Calculated properties

HSE06 run on cubic pyrochlore calcium pyrotantalate, S replacing O (next to 2 Ta), substitution level 1/28 finished: a = 10.53 Å, avg. dopant–NN distance (2 neighbors) = 2.340 Å, atomic volume change ΔΩ/Ω_0 = 2.665 %
PBEsol run on Gd₃SbO₃ (#12) (remark: not the ground state) finished: a = 13.19 Å, unit-cell edge length b = 3.865 Å, c-axis length = 11.77 Å, calculated density = 8.096 g cm⁻³, mean nearest-neighbour (NN) spacing = 2.369 Å, angle β between the conventional lattice vectors a and c = 118.7 deg [experiment: a = 13.272, b = 3.897, c = 11.878 Å (293 K, X-ray diffraction, on the paper's own axes)]